Computed values

PET-OMat-S (machine-learned potential) gives cadmium copper sulfide (CdCu₂S₂) (space group I4/mmm) a volume per atom of 17.1 Å3/atom. GGA-PBE predicts that iron difluoride (FeF₂) (space group Cm) has a volume per atom of 13.8 Å3/atom. Measurements on FeF2 (P42/mnm) find a volume of 12.17 Å³/atom (diffraction). r²SCAN predicts that beryllium aluminum phosphide (Be₃Al₂P₄) (space group I4̄2m) has a volume per atom of 16.3 Å3/atom. r²SCAN gives chromium manganese boride (Cr₃MnB₂) (space group F222) a volume per atom of 9.3 Å3/atom.